First-principles data

| Compound | Space group | System | Method | Remark | Result | measured |
|---|---|---|---|---|---|---|
| rhombohedral RbTbSe<sub>2</sub> | R-3m, rhombohedral | - | HSE06+D3 | - | cell length a 4.156 Å; cell parameter along the c axis 23.419 Å | a = 4.22, c = 23.631 Å (153 K, diffraction) |
| monoclinic PdNb<sub>2</sub>S<sub>6</sub> | C2/m, monoclinic | -1.2% biaxial strain in the (010) plane | r²SCAN+D3(BJ) | - | cell length a 11.66 Å; lattice constant b 3.286 Å; cell parameter along the c axis 9.819 Å; ρ<sub>calc</sub> 4.740 g/cm³; ⟨d<sub>NN</sub>⟩ 2.393 Å; minimum first-shell distance around Pd 2.319 Å | - |
| trigonal ordered Cd<sub>0.5</sub>Zn<sub>0.5</sub>S | P3m1, trigonal | - | PBEsol | - | cell length a 3.932 Å; cell parameter along the c axis 19.57 Å | - |
| monoclinic C<sub>3</sub>H<sub>9</sub>ISn | P2<sub>1</sub>/m, monoclinic | at 4.5 GPa | r²SCAN+D3(BJ) | doubtful: the cells may differ in a second way, such as a distortion that only some of them made, so their differences needn't come from the stated change | cell length a 6.054 Å; lattice constant b 7.368 Å; cell parameter along the c axis 6.360 Å; minimum first-shell distance around I 2.801 Å; distance from iodine to the furthest atom in its first coordination sphere 3.366 Å | - |
| orthorhombic Ta<sub>3</sub>Ag | Cmmm, orthorhombic | at 8 GPa | r2SCAN | - | cell length a 3.371 Å; lattice constant b 4.386 Å; cell parameter along the c axis 9.217 Å; ρ<sub>calc</sub> 15.86 g/cm³; ⟨d<sub>NN</sub>⟩ 2.766 Å; mean distance d<sub>avg</sub> of the 14 nearest atoms from the Ag site 3.003 Å | - |
| CrB-type YGe | - | -1.2% uniaxial strain along [100] | r2SCAN | - | cell length a 4.229 Å; lattice constant b 10.75 Å; cell parameter along the c axis 3.981 Å; ρ<sub>calc</sub> 5.926 g/cm³; ⟨d<sub>NN</sub>⟩ 2.830 Å; minimum first-shell distance around Ge 2.700 Å | YGe (Cmcm): a = 4.262, b = 10.694, c = 3.941 Å (powder, diffraction, on the paper's own axes) |
| orthorhombic K<sub>3</sub>SbS<sub>4</sub> | - | - | rev-vdW-DF2 | - | cell length a 10.620 Å; lattice constant b 11.239 Å; cell parameter along the c axis 7.661 Å | a = 10.712, b = 11.289, c = 7.705 Å (diffraction, on the paper's own axes) |
| δ-TiH<sub>2</sub> | Fm-3m, cubic | - | SCAN | - | cell length a 4.391 Å | a = 4.46 Å (γ, face-centred cubic) |
| monoclinic CoPd<sub>3</sub>Au<sub>2</sub>Sn<sub>8</sub> | Pm, monoclinic | - | r2SCAN | - | cell length a 7.501 Å; lattice constant b 4.311 Å; cell parameter along the c axis 9.531 Å; ρ<sub>calc</sub> 9.607 g/cm³; ⟨d<sub>NN</sub>⟩ 2.691 Å; conventional unit cell angle β 105.1 degrees | - |
| tetragonal ordered Mg<sub>0.5</sub>Cd<sub>0.25</sub>Zn<sub>0.25</sub>S | I-42m, tetragonal | - | r2SCAN | - | cell length a 5.671 Å; cell parameter along the c axis 11.18 Å | - |
| intermetallic Sc2IrAgAl4 | No. 38 | - | r2SCAN | - | cell length a 6.804 Å; lattice constant b 4.196 Å; cell parameter along the c axis 9.822 Å; ρ<sub>calc</sub> 5.896 g/cm³; ⟨d<sub>NN</sub>⟩ 2.602 Å; minimum first-shell distance around Sc 2.752 Å | - |
| orthorhombic La<sub>3</sub>CuO<sub>2</sub>S<sub>3</sub> | Pnma, orthorhombic | - | BEEF-vdW | - | cell length a 14.174 Å; lattice constant b 3.966 Å; cell parameter along the c axis 12.648 Å | a = 14.032, b = 3.934, c = 12.521 Å (diffraction, on the paper's own axes) |